[MN15-L] ScAl3N4 (No. 38), at 10 GPa: calculated minimum vertical band gap = 3.804 eV
[HISS] RbLiTeI6 (P312): calculated minimum vertical band gap = 2.958 eV, Voigt–Reuss–Hill shear modulus = 3.86 GPa, Young's modulus (Voigt–Reuss–Hill average) = 10.09 GPa, elastic constant C11 = 17.77 GPa, elastic constant C12 = 7.17 GPa, elastic constant C13 = 6.13 GPa
[HLE16] W3S2Se4 (No. 156), +1% uniaxial strain along [11-20]: calculated minimum vertical band gap = 0.459 eV
[HSE06 hybrid DFT] Ga2AsSb (No. 8), +3% uniaxial strain along [100], other dimensions held: calculated minimum vertical band gap = 0.478 eV; vs experimental value: unstrained GaAs0.5Sb0.5 (alloy, F-43m): band gap 0.81 eV
[r2SCAN meta-GGA] MgZnHgO3 (No. 10), +2% uniaxial strain along [001]: calculated minimum vertical band gap = 1.577 eV
[HISS+SOC] IrAsTe(010) surface (No. 29), 12.3 Å film: calculated minimum vertical band gap = 1.466 eV
[HSE06 hybrid DFT] BaBi (No. 187) (remark: doubtful: the gap is so narrow that the bands may be crossed or inverted): calculated minimum vertical band gap = 0.819 eV
[optB88-vdW] BaAg2GeSe3S (No. 8), +0.75% biaxial strain in the (010) plane (remark: doubtful: the gap is so narrow that the bands may be crossed or inverted): calculated minimum vertical band gap = 0.829 eV
[r2SCAN0] RbVP2O8 (No. 12): calculated minimum vertical band gap = 3.314 eV
[HSE06 hybrid DFT] wurtzite InSb (No. 186) (remark: doubtful: the gap is so narrow that the bands may be crossed or inverted): calculated minimum vertical band gap = 0.110 eV; vs experimental value: InSb (F-43m): band gap 0.16 eV
[HSE06 hybrid DFT] Ga4PAs3 (No. 156): calculated minimum vertical band gap = 1.499 eV; vs experimental value: Ga4PAs3 (alloy, F-43m): band gap 1.72 eV (film, photoluminescence)
[r2SCAN meta-GGA] Mg2ZrPbO6 (No. 146): calculated minimum vertical band gap = 2.879 eV
[DSH] Sr2CdO3 (No. 44), +1.6% biaxial strain in the (001) plane: calculated minimum vertical band gap = 4.197 eV
[rev-vdW-DF2] PbCd3Se3Te (Pmm2), +3% biaxial strain in the (010) plane: calculated minimum vertical band gap = 1.478 eV
[DFT-LDA] HgTlAs3O6 (R3): calculated minimum vertical band gap = 2.123 eV
[PBEsol0] Ba4Zn2Sb3P (No. 8): calculated minimum vertical band gap = 1.669 eV